CaMgSnAs₂ (Cmc2₁, #36) was studied in r2SCAN+rVV10, where its elastic modulus c44 equals 17.4 GPa, its elastic modulus c55 equals 23.4 GPa and its elastic modulus c66 equals 37.1 GPa. KAg₂PS₄ (I4̄2m, #121) was studied in r2SCAN, where its powder SHG coefficient equals 13.2 pm/V, its maximum SHG coefficient d for parallel pump and harmonic polarizations equals 18.1 pm/V and its Miller's delta equals 0.160 pm/V. Within PET-OMAD-S+D3(BJ) (machine-learned potential), IrBiSe (P213) is found to have a volume of 20 Å3/atom. half-Heusler TiPtGe (F-43m) was studied in HSEsol (remark: without LO-TO splitting), where its ω_max(Γ) equals 260 1/cm. Within r2SCAN+rVV10, Tl2HgSnS4 (I-42m) is found to have a calculated Eg^dir (with SOC) of 0.99 eV. Ca₂TaO₄ (I4/mmm, #139) (at 2 GPa) was studied in HSE12 (remark: without LO-TO splitting), where its ω_max(Γ) equals 710 1/cm. Within r2SCAN, calcium aluminum pentahydride (P2₁/c, #14) is found to have an energy separation between the two highest valence bands of 0.12 eV. CsFe₂GeI₈ (P1, #1) was studied in r2SCAN+U+rVV10, where its mean Bader effective charge QB of Cs equals 0.85 e, its mean Bader effective charge QB of Fe equals 1.09 e, its mean Bader effective charge QB of Ge equals 0.77 e and its mean Bader effective charge QB of I equals -0.47 e. Within LDA, the neutral O interstitial (Oᵢ) in Pb₄SnS₄Se (C2/m, #12) (30-atom cell, from the pure elements) (remark: doubtful: it includes the strain energy of another functional's geometry) is found to have an E_f of -1.1 eV. CuNi5Zn2 (I4/mmm) (on the lattice of CuNi5Al2) was studied in HSEsol, where its DOS near EF (about ±0.2 eV) equals 0.376 states/eV per atom, its near-EF spin polarization equals -52.18 % and its largest atomic spin magnetic moment equals 0.804 μB. the interface between AuRe and a-ZrO₂ was studied in r2SCAN with HSE06 band edges (remark: a learned potential made the glass; doubtful), where its p-type Schottky barrier equals 3.422 eV. Within r2SCAN, W₃Al₄Ge₂ (C2, #5) is found to have a total magnetic moment per atom of 0.0 Bohr magnetons per atom. Fe₂Co₃ (I4/mmm, #139) was studied in OFR2, where its volume equals 11 Å3/atom. Within r2SCAN, TbNiAl₂ (Cmcm, #63) is found to have an elastic modulus c44 of 65.4 GPa, an elastic modulus c55 of 103 GPa and an elastic modulus c66 of 53.9 GPa. Sc₃Sb (Pmmn, #59) was studied in r2SCAN, where its Fermi-level DOS projected onto Sc 3d orbitals (per eV per Sc atom) equals 0.68, its Fermi-level DOS projected onto Sb 5s orbitals (per eV per Sb atom) equals 0.009 and its Fermi-level DOS projected onto Sb 5p orbitals (per eV per Sb atom) equals 0.088. Within HSE06, the (001) surface of potassium cadmium trichloride (Pnma, #62) (Cl termination above Cd, from the bulk band edges) is found to have a conduction band minimum below the vacuum level of 3.7 eV. Within r2SCAN, BaNiRhAs₂ (I4̄m2, #119) is found to have a bulk modulus K of 70 GPa. Within HSE06, Pd₃Ni₂ (C2/c, #15) (spins alternating (001) planes) is found to have a calculated band-gap energy of 0.0 eV. Within r2SCAN+U, Li3VO4 (Pnma) is found to have a calculated band-gap energy of 4.4 eV. In the lab, Li3VO4 (Pmn21) shows an optical gap of 3.87 eV (single crystal, UV-visible transmission edge). Sr₃Sc(BO₃)₃ (R3̄, #148) (at 600 K) was studied in r2SCAN, where its 50% quantile of the κL-weighted phonon frequency distribution equals 58 1/cm and its 90% quantile of the κL-weighted phonon frequency distribution equals 288 1/cm. Within rVV10, SnIn2S2Te2 (R3m) is found to have a ΔEf of -0.4 eV/atom. K₄AuHCl₂ (P2/m, #10) was studied in r2SCAN+rVV10, where its electron effective mass for density of states calculations equals 0.73 m₀, its effective density of states in the conduction band at 300 K equals 1.6e+19 per cm³, its gap to the next-higher conduction band equals 0.64 eV, its hole effective mass mp* equals 7.7 m₀, its hole DOS mass mdh equals 8.8 m₀ and its effective density of states in the valence band at 300 K equals 6.5e+20 per cm³. Within r2SCAN, SrMgZnAl₂ (Imm2, #44) is found to have an elastic modulus c11 of 106 GPa, an elastic modulus c12 of 16.4 GPa, an elastic modulus c13 of 34.1 GPa, an elastic modulus c22 of 98.8 GPa, an elastic modulus c23 of 31.0 GPa and an elastic modulus c33 of 90.4 GPa. Mg₂Co₃Ni (R3̄m, #166) was studied in r2SCAN, where its zz component of the Mg electric-field-gradient tensor in its principal axis system equals 0.02 ×10²¹ V/m², its zz component of the Co electric-field-gradient tensor in its principal axis system equals -4.05 ×10²¹ V/m², its Co quadrupolar asymmetry parameter ηQ equals 0.80, its magnitude of e²qQ/h at the Co site equals 41.1 MHz, its highest-frequency Co NQR line equals 8.21 MHz and its zz component of the Ni electric-field-gradient tensor in its principal axis system equals -2.53 ×10²¹ V/m².